r²SCAN predicts that a film of TiRe on GaN (0001) has an interface energy of 1.14 J/m².

r²SCAN with HSE06 band edges gives a Eu dopant on a Pb site (Eu_Pb) in Pb3ZrTi2O9 (Pmm2) (Wyckoff position 1a (0, 0, 0)) a unpaired electrons (charge +1) of 6 and a unpaired electrons (charge 0) of 7.

r²SCAN predicts that PtCu4Au3 (I4/mmm) (remark: metallic, and in good metals electrons carry most of the heat) has a bulk over shear modulus of 3.37, a longitudinal sound speed of 3.97 km/s, a transverse sound speed of 1.83 km/s, a mean sound speed of 2.06 km/s, a Debye temperature of 254 K and a minimum lattice thermal conductivity of 0.72 W/(m K).

LDA (VWN) gives delafossite AgAlO2 (R-3m) a calculated band gap of 1.45 eV. As measured, it has a band gap of 3.2 eV (3-layer polytype, powder, diffuse reflectance).

PET-OMAD-S (machine-learned potential) predicts that TiAu4 (I4/mmm) has a shear modulus (Hill average) of 34.66 GPa, a Young's modulus (Hill average) of 96.75 GPa, an elastic constant C11 of 172.6 GPa, an elastic constant C12 of 134.0 GPa, an elastic constant C13 of 150.6 GPa and an elastic constant C33 of 182.6 GPa.

r²SCAN+rVV10 predicts that PdPt3In4 (R3) has a bulk modulus of 157 GPa.

r²SCAN+U predicts that KGdFeO3 (Cmcm) has a mean Bader basin volume (K) of 21.7 Å³, a mean Bader basin volume (Gd) of 15.0 Å³, a mean Bader basin volume (Fe) of 12.9 Å³ and a mean Bader basin volume (O) of 18.0 Å³.

PET-OMAD-S (machine-learned potential) gives AlGaN2 (P3m1) a bulk modulus of 188 GPa.

BLYP predicts that Zr4TiSe5 (C2/m) (remark: doubtful: it includes the strain energy of another functional's geometry) has a formation energy of -1.09 eV/atom.

r²SCAN gives NbCoPt6 (C2/m) a magnetisation of 0.24 T and a spin polarisation at Fermi level of 9 %.

r²SCAN gives Sr2Pd4Ga3Al (P-4m2) a plasma frequency of 4.98 eV, a rms Fermi velocity of 6.18 ×10⁵ m/s, a resistivity times mean free path of 13.0 ×10⁻¹⁶ Ω m², a lowest plasma frequency of 3.81 eV, a highest plasma frequency of 5.47 eV and a resistivity times mean free path along best axis of 10.5 ×10⁻¹⁶ Ω m².

r²SCAN gives Y2Ir3Ge (R-3m) a states at the Fermi level per eV per atom of its element (Y 4d) of 0.48, a states at the Fermi level per eV per atom of its element (Ir 5d) of 0.55, a states at the Fermi level per eV per atom of its element (Ge 4s) of 0.036 and a states at the Fermi level per eV per atom of its element (Ge 4p) of 0.33.

r²SCAN+rVV10 shifted to the HSE06 gap gives C12H10Br2O6 (P2_1/c) an onset of direct absorption at 1 per μm of 2.92 eV, a calculated onset above band gap of 0.12 eV, an onset of direct absorption at 10 per μm of 3.39 eV, a direct absorption at 589 nm of 0.00 per μm and an efficiency of an ideal solar cell 0.5 μm thick by direct absorption of 5.1 %.

r²SCAN predicts that SrPd2As2 (I4/mmm) has a unscreened plasma energy of free electrons of 4.59 eV, a least unscreened plasma energy over polarisations of 2.94 eV, a lowest plasmon of 11.23 eV, a plasmonic quality −ε1/ε2 at 633 nm of 0.37, a sunlight absorbed by an opaque piece of 40 % and a daylight through a 10 nm film of 43 %.

r²SCAN gives BaAuZn2 (R3m) a resistivity times mean free path along worst axis of 35.8 ×10⁻¹⁶ Ω m².

r²SCAN+rVV10 gives YAgTeS (R-3m) a volume of 25.4 Å³/atom.

r²SCAN gives a (001)-oriented Nb5AlSn2 surface (I4/mcm) a work function of 3.85 eV.

PBEsol gives CsInMo2O8 (P-3m1) a formation energy of -2.03 eV/atom.

revTPSS gives RhIrGe2 (Pmn21) a density of 12.27 g/cm³ and a states at Fermi level of 0.44 per eV per atom.

r²SCAN+D3(BJ) predicts that C3H9ISn (P2_1/m) (remark: without LO-TO splitting) has a highest zone-center phonon of 3158 cm-1.

r²SCAN predicts that HoFe4Al8 (I4/mmm) has a permittivity at 633 nm (ε1) of 0.07 and a permittivity at 633 nm (ε2) of 18.

r²SCAN gives AlB2-type ZrB2 a unscreened plasma energy of free electrons of 4.53 eV, a least unscreened plasma energy over polarisations of 4.39 eV, a lowest plasmon of 20.82 eV, a sunlight absorbed by an opaque piece of 45 %, a daylight through a 10 nm film of 21 % and a width of hyperbolic range of 0.00 eV.

r²SCAN gives Ag2PdPt3S8 (P2/m) an elastic constant (C11) of 132 GPa, an elastic constant (C12) of 62.6 GPa, an elastic constant (C13) of 63.9 GPa, an elastic constant (C22) of 155 GPa, an elastic constant (C23) of 64.2 GPa and an elastic constant (C33) of 128 GPa.

r²SCAN+rVV10 with HSE06 band edges gives a F dopant on a Se site (F_Se) in CsAs2Se3 (Pnma) (on the 8d position, fractional coordinates 0.12, 0.51, 0.34) a transition level above valence band (+1/0) of 1.30 eV and a transition level below conduction band (+1/0) of 0.78 eV.